Simulation summary

Zn2FeTaO6 (P2_1/m, monoclinic) was studied in r²SCAN, where its AFM–PM transition temperature TN equals 142 K, its magnetic ordering temperature in the mean-field approximation equals 296 K, its asymptotic Curie temperature equals -298 K, its bandwidth of the spin-wave dispersion equals 34 meV, its maximum magnon velocity equals 18 km s⁻¹ and its min. magnon speed equals 7.2 km s⁻¹.
AlSnIrO6 (P-31c, trigonal) was studied in r²SCAN, where its AFM–PM transition temperature TN equals 311 K, its magnetic ordering temperature in the mean-field approximation equals 411 K, its asymptotic Curie temperature equals 215 K, its bandwidth of the spin-wave dispersion equals 162 meV, its maximum magnon velocity equals 27 km s⁻¹ and its min. magnon speed equals 20 km s⁻¹.
Sr2MnSnCl8 (P2/m) was studied in r2SCAN+U+rVV10, where its AFM–PM transition temperature TN equals 1.3 K, its magnetic ordering temperature in the mean-field approximation equals 1.9 K, its asymptotic Curie temperature equals -1.6 K and its bandwidth of the spin-wave dispersion equals 0.21 meV.
Within r²SCAN, VCrIr2 (P4/mmm) is found to have an AFM–PM transition temperature TN of 613 K, a magnetic ordering temperature in the mean-field approximation of 737 K, an asymptotic Curie temperature of 299 K, a bandwidth of the spin-wave dispersion of 308 meV and a maximum magnon velocity of 45 km s⁻¹.
Within r²SCAN, YCrS3 (Pnma, orthorhombic) is found to have an AFM–PM transition temperature TN of 148 K, a magnetic ordering temperature in the mean-field approximation of 304 K, a bandwidth of the spin-wave dispersion of 68 meV and a min. magnon speed of 7.3 km s⁻¹.
NiVO4 (Imma, orthorhombic) was studied in r2SCAN+U, where its AFM–PM transition temperature TN equals 17 K, its magnetic ordering temperature in the mean-field approximation equals 30 K, its asymptotic Curie temperature equals -22 K, its bandwidth of the spin-wave dispersion equals 16 meV, its maximum magnon velocity equals 8.7 km s⁻¹ and its min. magnon speed equals 2.1 km s⁻¹.
Within r²SCAN, KRu4O8 (I4/m) is found to have an AFM–PM transition temperature TN of 219 K, a magnetic ordering temperature in the mean-field approximation of 446 K, an asymptotic Curie temperature of -565 K, a bandwidth of the spin-wave dispersion of 274 meV and a maximum magnon velocity of 49 km s⁻¹.
infinite-layer SrFeO2 was studied in r²SCAN, where its AFM–PM transition temperature TN equals 430 K, its magnetic ordering temperature in the mean-field approximation equals 614 K, its asymptotic Curie temperature equals -498 K, its bandwidth of the spin-wave dispersion equals 85 meV, its maximum magnon velocity equals 33 km s⁻¹ and its min. magnon speed equals 15 km s⁻¹. In the lab, SrFeO2 (P4/mmm) shows a Néel temperature of 473 K (by neutron diffraction and Mössbauer spectroscopy, on a powder).
Na3Mg2MoO6 (C2/m, monoclinic) was studied in r2SCAN+U, where its AFM–PM transition temperature TN equals 12 K, its magnetic ordering temperature in the mean-field approximation equals 17 K, its asymptotic Curie temperature equals 11 K, its bandwidth of the spin-wave dispersion equals 16 meV, its maximum magnon velocity equals 2.3 km s⁻¹ and its min. magnon speed equals 0.87 km s⁻¹.
Within r²SCAN, V6RhSn (Pm-3, cubic) (remark: The state that began with all its spins parallel has lost its moments, and lies 2.4 meV per spin above this order in r2SCAN, which is far less than parallel spins do in the model. So its spins don't follow the model, and none of these values can be relied on) is found to have an AFM–PM transition temperature TN of 71 K, a bandwidth of the spin-wave dispersion of 156 meV and a maximum magnon velocity of 39 km s⁻¹.